- GeH3Cl [Cmc2_1], 1 GPa: HLE17 (remark: doubtful) reciprocal of the direction-averaged inverse hole effective mass 1.696 m0
- CdIn2S4 [R-3m], on the lattice of CdBi2S4: SCAN0 calculated energy gap 2.46 eV; vs measured: unstrained CdIn2S4 (thiospinel, Fd-3m): band gap = 2.3 eV (powder, UV-vis/NIR diffuse reflectance)
- BiSBr [P21/m], -0.8% biaxial strain in the (100) plane: HSE06+D3 lowest optical-branch frequency at the BZ center (negative for an imaginary mode) 39.65 cm⁻¹
- Li3TaO4 [P2/c]: HSE06 hybrid DFT formation energy -2.58 eV atom⁻¹
- AuFeF6(11-20) [R-3], top layer F, then F and F, from the bulk band edges: HSE06 hybrid DFT surface EA 7.33 eV
- CaY2Au4Al [R-3m]: r2SCAN meta-GGA reflectance at 450 nm 56 %, reflectance at 550 nm 59 %, reflectance at 633 nm 59 %, reflectance at 650 nm 60 %
- post-perovskite SnCaO3: r2SCAN meta-GGA O rms displacement ⟨u²⟩^(1/2) per Cartesian component at 0 K 5.3 pm, O rms displacement ⟨u²⟩^(1/2) per Cartesian component at 300 K 7.3 pm, Ca rms displacement ⟨u²⟩^(1/2) per Cartesian component at 0 K 4.7 pm, Ca rms displacement ⟨u²⟩^(1/2) per Cartesian component at 300 K 7.8 pm, Sn rms displacement ⟨u²⟩^(1/2) per Cartesian component at 0 K 3.0 pm, Sn rms displacement ⟨u²⟩^(1/2) per Cartesian component at 300 K 5.7 pm
- CsSbO5H4 [P-1]: r2SCAN meta-GGA B_0 27 GPa
- Hf2PSe2 [R-3m]: r2SCAN+rVV10 density 8.28 g/cm^3, E_hull (compound itself excluded from the hull) 14 meV/atom, crystal binding energy relative to isolated atoms 5.96 eV atom⁻¹, DOS at the Fermi level 0.25 per eV per atom
- C16H24MgN2O8 [P-1]: r2SCAN+rVV10 nitrogen 2p occupation number per atom 3.6, normalized first moment of the occupied N 2p projected density of states about the VBM -3.41 eV, hydrogen 1s occupation number per atom 0.7, normalized first moment of the occupied H 1s projected density of states about the VBM -5.49 eV, carbon 2p occupation number per atom 2.7, normalized first moment of the occupied C 2p projected density of states about the VBM -4.45 eV
- Ba2PCl [R-3m], T = 300 K: r2SCAN+rVV10 frequency ω at which the normalized cumulative κ_L reaches 50% 53 cm⁻¹, frequency ω at which the normalized cumulative κ_L reaches 90% 94 cm⁻¹
- ZnIrY2 [Amm2]: r2SCAN meta-GGA imaginary part of the interband dielectric function at 0.5 eV 71, imaginary part of the interband dielectric function at 0.75 eV 53, imaginary part of the interband dielectric function at 1 eV 47, imaginary part of the interband dielectric function at 1.25 eV 40, imaginary part of the interband dielectric function at 1.5 eV 21, imaginary part of the interband dielectric function at 2 eV 15
- Rh2NbMg [P4/mmm]: r2SCAN meta-GGA direction-averaged ρλ 8.707 10⁻¹⁶ Ω m², basal-plane ρλ 10.05 10⁻¹⁶ Ω m², out-of-plane (c-axis) ρλ product 6.868 10⁻¹⁶ Ω m², Hill-averaged Poisson ratio 0.363, longitudinal sound speed in the polycrystalline material 4.756 km/s, transverse acoustic velocity v_T in polycrystalline form 2.207 km/s
- LiNbO3-type SnZnO3: r2SCAN meta-GGA temperature coefficient of the band gap at 300 K -0.81 meV/K, zero-point renormalization of the band gap -437 meV, band gap renormalization at 300 K -574 meV, E_g(300 K) − E_g(0 K) -137 meV, mean ε_∞ 4.30
- PdTi2B2 [Cmmm]: SevenNet-0 (machine-learned potential) (remark: doubtful: it relaxed to a cell whose proportions differ from the given one's by over 8%) volume per atom 11.3 Å3/atom
- cubic Laves phase Co2Sc(110), top layer a half-occupied layer of Co, then ScCo: r2SCAN meta-GGA directionally averaged tensile surface stress 0.9 N/m
- Ti3S4(11-20) [P6_3/m], top layer a half-occupied layer of S, then Ti: r2SCAN meta-GGA directionally averaged tensile surface stress 1.6 N/m
- 8-MnP4 [C2/c]: r2SCAN meta-GGA E_above_hull 0.0 meV/atom, crystal binding energy relative to isolated atoms 3.70 eV atom⁻¹, density 4.11 g/cm^3; vs measured: density = 4.082 g/cm³ (monoclinic 8-layer (8L), 298 K, X-ray density)
- V3Hg2Cl8 [C2/m]: r2SCAN+U+rVV10 total spin magnetization with SOC 7.27 μB per formula unit
- La3Cu4Ga4 [Immm]: r2SCAN meta-GGA L* value 77, CIELAB a* 1, b* 5, chroma (C*_ab) 5
- LaYAu2Bi4 [P4mm]: r2SCAN+rVV10 L* value 83, CIELAB a* -1, b* 2, chroma (C*_ab) 2
- Ta2Ca4O9 [P2_1/c], T = 600 K: r2SCAN meta-GGA lattice thermal conductivity κ_L 1.6 W/(m·K), monoisotopic lattice thermal conductivity 1.6 W/(m·K), phonon thermal conductivity κ_ph in grains of size 100 nm 1.5 W/(m·K), lattice component of thermal diffusivity 0.54 mm²/s, isochoric heat capacity per unit volume 3.04 MJ/(m³ K), heat-capacity-weighted anharmonic linewidth (% of frequency) 7.2
- ZnVBr4 [C2/m], in the unit cell of VCdBr4: rVV10 lowest optical-branch frequency at the BZ center (negative for an imaginary mode) 63.52 cm⁻¹
- TbRu2B2 [I4/mmm]: r2SCAN meta-GGA lowest optical-branch frequency at the BZ center (negative for an imaginary mode) 91.57 cm⁻¹
- Al2CoMn [P4/mmm]: r2SCAN meta-GGA formation energy -0.41 eV atom⁻¹
- MgInAl [C2/m]: r2SCAN meta-GGA Fermi-level DOS projected onto In 5s orbitals (per eV per In atom) 0.11, Fermi-level DOS projected onto In 5p orbitals (per eV per In atom) 0.42, Fermi-level DOS projected onto Al 3p orbitals (per eV per Al atom) 0.35
- Al5Ag4Ca2 [Fmmm]: r2SCAN meta-GGA zz component of the Ca electric-field-gradient tensor in its principal axis system 2.33 ×10²¹ V/m², calcium electric field gradient (EFG) asymmetry parameter 0.10, absolute value of the nuclear quadrupole coupling constant of calcium 2.30 MHz, highest nuclear quadrupole resonance frequency of calcium 0.493 MHz, zz component of the Ag electric-field-gradient tensor in its principal axis system -5.78 ×10²¹ V/m², silver electric field gradient (EFG) asymmetry parameter 0.00
- 2H-SnS2 [P-3m1], interstitial Sn: HSE06 hybrid DFT (remark: further charges may be stable) zero-phonon energy for electron capture at a centre of charge +3 1.68 eV, mean phonon energy E_ph for capture of an electron by the +3 charge state 32 meV
- wolframite-type MoNiO4 [P2/c]: HSE06 hybrid DFT calculated energy gap 3.28 eV; vs measured: band gap = 1.7 eV (polycrystal, 295 K, optical reflectance edge)
- MgCu2O3 [Pmmn]: r2SCAN meta-GGA formation energy -1.48 eV atom⁻¹
- GaAu3La4 [Pmm2]: r2SCAN meta-GGA calculated energy gap 0.00 eV
- BeSr3O4 [Pnma]: HSE06 hybrid DFT calculated energy gap 5.00 eV